Computed values

* Zr3Sn (Pm-3m): MS2 volume 21.9 Å3/atom; vs experimental value: Zr3Sn (Pm-3n): volume 22.31 Å³/atom (diffraction)
* Ag3IrTa4 (Pmmm): DFT-HSE06 volume 16.8 Å3/atom
* RuZnLaSrO6 (Pc): DFT-r2SCAN volume 12.4 Å3/atom
* α-bismuth triborate (C2): DFT-r2SCAN volume 11.4 Å3/atom; vs experimental value: volume 11.13 Å³/atom (diffraction)